Compound & Space group & Case & Method & Remark & Result & lab value \\
\hline
matlockite-type BaClF & - & - & optB86b-vdW & - & lattice constant a 4.369 Å; lattice constant c 7.218 Å & a = 4.416, c = 7.248 Å (diffraction) \\
PdLi2F5 & #63 & - & r2SCAN shifted to the HSE06 gap & - & refractive index at 589 nm (along a) 2.48; refractive index at 589 nm (along b) 1.62; refractive index at 589 nm (along c) 1.66 & - \\
Zn2SiO4 & #121 & 12 GPa & DFT-PBEsol & - & lowest optical phonon at the zone centre (negative if imaginary) 143.4 cm⁻¹; mean lattice thermal conductivity at 300 K 9.875 W/(m K); lattice thermal conductivity across the c axis at 300 K 8.029 W/(m K); mean lattice thermal conductivity at 300 K with a single isotope of each element 10.09 W/(m K) & - \\
Sc3S4 & C2/m & - & DFT (r2SCAN) & - & resistivity times mean free path along worst axis 151 ×10⁻¹⁶ Ω m² & - \\
Zn3RhY4 & #123 & - & DFT (r2SCAN) & - & width of hyperbolic range 0.00 eV; mean interband ε2 from 800 to 2500 nm 21 & - \\
Y2ZrS5 & Pnma & - & DFT (r2SCAN) & - & rms displacement along one axis at 0 K (Y) 0.040 Å; rms displacement along one axis at 0 K (Zr) 0.037 Å; rms displacement along one axis at 0 K (S) 0.049 Å & - \\
MoNb3N4 & #187 & - & DFT (r2SCAN) & - & lattice constant a 2.954 Å; lattice constant c 11.12 Å; density 8.507 g/cm³; mean distance to the nearest neighbour 2.191 Å; shortest distance from Mo to its first shell of neighbours 2.172 Å; longest distance from Mo to its first shell of neighbours 2.172 Å & - \\
crystalline AgIr on amorphous ZrO2 with 4.5 O/nm² between them & - & - & DFT (r2SCAN) & a learned potential made the glass & work function of the parted electrode 5.630 eV; unrelaxed work of separation 2.351 J/m² & - \\
Y2ZnNiO6 & R-3 & - & hybrid DFT (HSE06) & - & electronic permittivity 6.10; refractive index 2.47; birefringence 0.002; reflectance below the gap 0.180; electronic polarisability 16.1 Å³ per formula unit & - \\
InMgCuTe3 & #8 & p-type transport & r2SCAN + SOC & The undoped crystal's own electrons and holes change the coefficient by 10 μV/K or more up to 10¹⁸ per cm³ at 900 K, and the second set's often at heavier doping and lower temperature too. Those values hang on the gap, and on giving electrons and holes the same relaxation time. r2SCAN usually makes a gap too narrow. HSE06 gives these bands a gap of 1.24 eV & highest power factor over relaxation time (with a coefficient of at least 100 microvolt per K, 300 K) 7.4 ×10¹⁰ W/(m K² s) & - \\
Pd3NiNa4O8 & #12 & - & r2SCAN+U & - & electron effective mass 0.69 electron masses & - \\
V4Y3LaO16 & #21 & - & hybrid DFT (HSE06) & - & theoretical band gap with spin-orbit coupling 4.51 eV & - \\
YCs3F6 & #139 & - & DFT (r2SCAN) & - & electron density of states mass 0.52 m_e; effective density of conduction states at 300 K 9.5e+18 per cm³; distance to the next conduction band 1.25 eV; hole mass 2.5 m_e; hole density of states mass 18 m_e; effective density of valence states at 300 K 1.9e+21 per cm³ & - \\
UMgSr2O6 & #14 & - & DFT (r2SCAN) & - & static dielectric constant 14 & - \\
β-Ti3Au & Pm-3n & - & DFT (r2SCAN) & - & formation energy -0.4 eV per atom & - \\
Al2AuMgBa & #44 & - & DFT (r2SCAN) & - & plasma frequency 4.32 eV; rms Fermi velocity 5.76 ×10⁵ m/s; resistivity times mean free path 17.1 ×10⁻¹⁶ Ω m²; lowest plasma frequency 3.98 eV; highest plasma frequency 4.67 eV; resistivity times mean free path along best axis 16.0 ×10⁻¹⁶ Ω m² & - \\